We ran DFT-PBEsol on monoclinic Nb2O8ScTb in P2, monoclinic (remark: 4f levels left out) and found that its computed Eg is 3.33 eV.
When InZrCl4F in C2/m is calculated with hybrid DFT (HSE06), the computed Eg is 3.71 eV.
We ran DFT (r2SCAN) on SrBiO2I in Cmcm and found that its computed Eg is 3.34 eV.
When cubic perovskite O3PbTi (Pmmm prior to relaxation) is calculated with hybrid DFT (HSE06), the computed Eg is 2.74 eV.
In experiments on unstrained AsB (cubic (zinc blende), F-43m), the band gap is 1.82 eV (single crystal, 300 K, UV-visible absorption). When c-AsB ((001) in-plane biaxial strain of +1%) is calculated with HSE06+D3(BJ), the computed Eg is 1.63 eV.
We ran DFT (r2SCAN) on trigonal As2Na2Th in P-3m1, trigonal and found that its computed Eg is 1.62 eV.
In the lab, bulk As (black arsenic, Cmce) shows a band gap of 0.3 eV (direct, bulk). When a two-dimensional (2D) nanosheet of orthorhombic As (2 ML) is calculated with rev-vdW-DF2 (remark: doubtful: the gap is so narrow that the bands may be crossed or inverted), the computed Eg is 0.12 eV.
When monoclinic CuS5SnTa in P21/m, monoclinic is calculated with hybrid DFT (HSE06), the computed Eg is 1.01 eV.